Computed values

crystal & space group & theory & remark & result & experimental value \\
\hline
Sc2GeTe4 & C2/m & HSE06 & - & theoretical E$_{g}$ (direct) 1.24 eV; theoretical E$_{g}$ (with SOC) 0.65 eV & - \\
Rb$_{2}$AuBr$_{5}$ & I4mm & HSE06 & - & theoretical E$_{g}$ (direct) 1.52 eV; theoretical E$_{g}$ (with SOC) 1.45 eV; theoretical lowest direct energy gap with spin–orbit effects 1.52 eV & - \\
C$_{3}$H$_{7}$N$_{5}$O$_{6}$ & P$\bar{1}$ & HSE06 & - & theoretical E$_{g}$ (direct) 4.46 eV; theoretical E$_{g}$ (with SOC) 4.42 eV & - \\
C$_{14}$H$_{20}$Cl$_{2}$N$_{4}$O$_{4}$ & P$\bar{1}$ & HSE06 & - & theoretical E$_{g}$ (direct) 3.74 eV; theoretical E$_{g}$ (with SOC) 3.68 eV & - \\
Tl$_{2}$AsHSe$_{4}$ & P1 & r2SCAN+rVV10 & - & theoretical E$_{g}$ (direct) 1.36 eV; theoretical E$_{g}$ (with SOC) 1.10 eV & - \\
MnIn(BF$_{4}$)F$_{2}$ & C2 & HSE06 & - & theoretical E$_{g}$ (direct) 4.71 eV & - \\
CaCrAmO$_{4}$ & P$\bar{1}$ & r2SCAN+U & - & theoretical E$_{g}$ (direct) 0.66 eV; theoretical E$_{g}$ (with SOC) 0.38 eV & - \\
K$_{2}$ReBrCl$_{6}$ & P1 & HSE06 & - & theoretical E$_{g}$ (direct) 1.03 eV & - \\
Cs$_{2}$TcOBr$_{5}$ & I4mm & HSE06 & - & theoretical E$_{g}$ (direct) 2.12 eV; theoretical E$_{g}$ (with SOC) 2.12 eV & - \\
YSb$_{3}$Se$_{6}$ & P2$_{1}$/m & HSE06 & - & theoretical E$_{g}$ (direct) 1.07 eV & - \\
BaIn$_{2}$Te$_{2}$S$_{2}$ & Cccm & HSE06 & - & theoretical E$_{g}$ (direct) 2.73 eV; theoretical E$_{g}$ (with SOC) 2.40 eV; theoretical lowest direct energy gap with spin–orbit effects 2.66 eV & - \\
C$_{18}$H$_{18}$Cl$_{2}$O & P$\bar{1}$ & HSE06 & - & theoretical E$_{g}$ (direct) 5.14 eV; theoretical E$_{g}$ (with SOC) 5.11 eV & - \\
Zn$_{3}$(AsO$_{4}$)$_{2}$ & C2/c & HSE06 & - & theoretical E$_{g}$ (direct) 4.51 eV; theoretical E$_{g}$ (with SOC) 4.51 eV & - \\
NaCaTmF$_{6}$ & P3 & r2SCAN & 4f levels left out & theoretical E$_{g}$ (direct) 8.59 eV & - \\
Sn$_{2}$P$_{2}$S$_{6}$ & R$\bar{3}$ & GW (G₀W₀@r2SCAN) & - & theoretical E$_{g}$ (direct) 2.66 eV; Z(VBM) 0.76; quasiparticle residue at the bottom of the conduction band 0.78; theoretical E$_{g}$ (with SOC) 2.37 eV; theoretical lowest direct energy gap with spin–orbit effects 2.63 eV & - \\
Cs$_{6}$ZnBr$_{8}$ & R$\bar{3}$ & HSE06 & - & theoretical E$_{g}$ (direct) 4.82 eV; theoretical E$_{g}$ (with SOC) 4.58 eV; theoretical lowest direct energy gap with spin–orbit effects 4.63 eV & - \\
AgBS$_{2}$ & I$\bar{4}$2d & HSE06 & - & theoretical E$_{g}$ (direct) 3.09 eV; theoretical E$_{g}$ (with SOC) 2.95 eV & - \\
Ca$_{2}$NbVO$_{6}$ & P$\bar{1}$ & r2SCAN+U & - & theoretical E$_{g}$ (direct) 0.84 eV & - \\
Mg2SnSe4 & Pnma & HSE06 & - & theoretical E$_{g}$ (direct) 2.40 eV; theoretical E$_{g}$ (with SOC) 2.26 eV; theoretical density 4.53 g cm⁻³; ΔE vs. competing phases -2 meV/atom & - \\
K2ZrW3O12 & R-3m & HSE06 & - & theoretical E$_{g}$ (direct) 4.06 eV; theoretical E$_{g}$ (with SOC) 3.85 eV; theoretical lowest direct energy gap with spin–orbit effects 4.03 eV & - \\
ZnMnP$_{2}$O$_{7}$ & P$\bar{1}$ & HSE06 & - & theoretical E$_{g}$ (direct) 4.70 eV & - \\
AgZnInSe$_{3}$ & Cm & HSE06 & - & theoretical E$_{g}$ (direct) 0.95 eV; theoretical E$_{g}$ (with SOC) 0.93 eV & - \\
rutile SnO$_{2}$ & P4$_{2}$/mnm & HSE06 & - & theoretical E$_{g}$ (direct) 2.82 eV & band gap = 3.6 eV (300 K, optical) \\
PbInCrF6 & P-31c & HSE06 & - & theoretical E$_{g}$ (direct) 3.13 eV; theoretical E$_{g}$ (with SOC) 2.80 eV & - \\